What is the electron affinity of hydrogen? It is 73 kJ/mol.

What is the electron affinity of bismuth? It is 91 kJ/mol.

The measured electron affinity of silicon is 134 kJ/mol.

Tables give the electron affinity of scandium as 17 kJ/mol.

For molybdenum, the electron affinity is 72 kJ/mol.

The electron affinity of radon is not positive, as its atom forms no stable anion.